For fluorine (F), the first ionisation energy is 17.42 eV.

Cf's first ionisation energy is 6.28 eV.

Xenon (Xe) has a first ionisation energy of 12.13 eV.

What is the first ionisation energy of sodium (Na)? It is 5.14 eV.